Within PBEsol, NbTaB3 (space group No. 38) (uniaxial strain ε = +1.5% along [010]) is found to have a cell volume per atom of 9.9 Å3/atom.
When VPO5 (Pnma) is measured, the volume is 11.87 Å³/atom (diffraction). Within PBEsol, vanadyl phosphate (space group No. 129) (initial space group P4/n) is found to have a cell volume per atom of 12.0 Å3/atom.
In4AuNi (space group No. 123) was studied in PET-OMat-S (machine-learned potential), where its cell volume per atom equals 22.3 Å3/atom.
CeBa2F8 (space group No. 12) was studied in r2SCAN, where its cell volume per atom equals 15.6 Å3/atom.
Within r2SCAN, AlTaGe (space group No. 22) is found to have a cell volume per atom of 16.1 Å3/atom.
Within r2SCAN+rVV10, UCr2Tl3Se6 (space group No. 12) is found to have a cell volume per atom of 25.2 Å3/atom.
Within r2SCAN, Na2RbP (space group No. 59) is found to have a cell volume per atom of 29.9 Å3/atom.
Al10Ru2Gd (space group No. 63) was studied in r2SCAN, where its cell volume per atom equals 16.1 Å3/atom.
YGdNa2Se4 (space group No. 166) was studied in r2SCAN, where its cell volume per atom equals 25.9 Å3/atom.
Zn2CdSe3 (space group No. 44) was studied in vdW-DF-C09, where its cell volume per atom equals 24.7 Å3/atom.
AlB2P3 (space group No. 156) (uniaxial strain ε = +1.5% along [0001]) was studied in HSE06, where its cell volume per atom equals 14.4 Å3/atom.
Within r2SCAN+rVV10, Ru3As2 (space group Pm) is found to have a cell volume per atom of 15.2 Å3/atom.
Within r2SCAN, Ga7InAs8 (space group No. 216) is found to have a cell volume per atom of 23.4 Å3/atom.
Al2AgLiSe4 (space group No. 82) was studied in HSE06, where its cell volume per atom equals 24.0 Å3/atom.
Within PBEsol, ScAsS3Se (space group No. 1) is found to have a cell volume per atom of 23.7 Å3/atom.
Within r2SCAN, AlNdBa2O5 (space group No. 4) is found to have a cell volume per atom of 16.8 Å3/atom.
NiAs-type barium oxide (at 4 gigapascals) was studied in PET-OMAD-S (machine-learned potential), where its cell volume per atom equals 19.2 Å3/atom.
Gd5Si3C (space group No. 193) was studied in r2SCAN, where its cell volume per atom equals 22.9 Å3/atom.
Y4AsP2Se (space group No. 10) was studied in r2SCAN+SOC, where its cell volume per atom equals 23.6 Å3/atom.
Within PET-OMat-S (machine-learned potential), LuBiC3N6 (space group R3) (-1% biaxial strain in the (0001) plane) is found to have a cell volume per atom of 16.4 Å3/atom.
GaDyH4F2 (space group No. 139) was studied in SevenNet-0 (machine-learned potential), where its cell volume per atom equals 15.4 Å3/atom.
Within r2SCAN+U, Hf2CoO5 (space group No. 11) is found to have a cell volume per atom of 11.5 Å3/atom.
Al2MgTe4 (space group No. 121) was studied in r2SCAN+rVV10, where its cell volume per atom equals 31.9 Å3/atom.
Experiment gives (C4N2S6F4)(AsF6)2 (P-1) a volume of 14.55 Å³/atom (173 K, diffraction). (C4N2S6F4)(AsF6)2 (space group P-1) was studied in r2SCAN+rVV10, where its cell volume per atom equals 13.8 Å3/atom.